r2SCAN+rVV10 gives Bi3Ni (space group Pnma, No. 62) a formation energy of 0.0 eV per atom. In the lab, Bi3Ni (Pnma) shows a formation enthalpy of -8.001 kJ/mol (298.15 K, solution calorimetry in liquid Bi).
DFT (r2SCAN) gives Ba2Ga5Pd3 (space group Ibam, No. 72) a formation energy of -0.6 eV per atom.
SevenNet-0 (machine-learned potential) gives NiRu2 (space group C2/m, No. 12) a formation energy of 0.1 eV per atom.
r2SCAN+rVV10 gives Bi2Ca2Mg (space group Pm, No. 6) a formation energy of -0.9 eV per atom.
DFT (r2SCAN) gives EuK2Se5Si (space group P21/c, No. 14) a formation energy of -1.3 eV per atom.
DFT (r2SCAN) gives AlCoNi5 (space group I4mm, No. 107) (remark: doubtful: it includes the strain energy of another functional's geometry) a formation energy of -0.1 eV per atom.
r2SCAN+U gives CrNbO6V (space group P42nm, No. 102) a formation energy of -2.6 eV per atom.
DFT (r2SCAN) predicts that MnSeTe (space group F-43m, No. 216) has a formation energy of -0.5 eV per atom.
DFT (r2SCAN) predicts that CuGa3Ni4 (space group P4/mmm, No. 123) has a formation energy of -0.3 eV per atom.
hybrid DFT (HSE06) gives sinoite (disilicon dinitride oxide) a formation energy of -1.7 eV per atom. As measured, Si2ON2 (Cmc21) has a formation enthalpy of -887.5 kJ/mol (sinoite, 298.15 K).
DFT (r2SCAN) gives InMo2N5Th (space group R3, No. 146) a formation energy of -0.7 eV per atom.
DFT (r2SCAN) predicts that Ce6NO5 (space group C2/m, No. 12) has a formation energy of -2.9 eV per atom.
DFT (r2SCAN) predicts that Ca2InNi4Sb3 (space group P-4m2, No. 115) has a formation energy of -0.5 eV per atom.
DFT (PBEsol) predicts that MgPdSrZn (space group R3m, No. 160) has a formation energy of -0.4 eV per atom.
DFT (r2SCAN) gives Ba2Ga4Li3Pd (space group P-4m2, No. 115) a formation energy of -0.4 eV per atom.
DFT (r2SCAN) gives In3NiPd12 (space group P4/mmm, No. 123) a formation energy of -0.3 eV per atom.
DFT (r2SCAN) gives Hf32C31 (space group Pm-3m) a formation energy of -1.1 eV per atom.
DFT (r2SCAN) predicts that C2Ta3 (space group R-3c, No. 167) has a formation energy of -0.7 eV per atom.
rSCAN gives hexagonal divanadium nitride (remark: doubtful: it includes the strain energy of another functional's geometry) a formation energy of -1.1 eV per atom. Experiment gives it a formation enthalpy of -264.5 kJ/mol (298 K).
r2SCAN+U gives F6SnSrV (space group P-31c, No. 163) a formation energy of -3.1 eV per atom.
DFT (r2SCAN) gives V4SiC3 (space group P63/mmc) a formation energy of -0.6 eV per atom.
DFT (r2SCAN) predicts that HfIrPt2 (space group P4/mmm) has a formation energy of -1.0 eV per atom.
r2SCANh gives Ni8CrNb15O48 (space group P1) a formation energy of -2.6 eV per atom.
r2SCAN+rVV10 predicts that cadmium tin diphosphide chalcopyrite has a formation energy of -0.2 eV per atom. Experimentally, it has a formation enthalpy of -89.8 kJ/mol.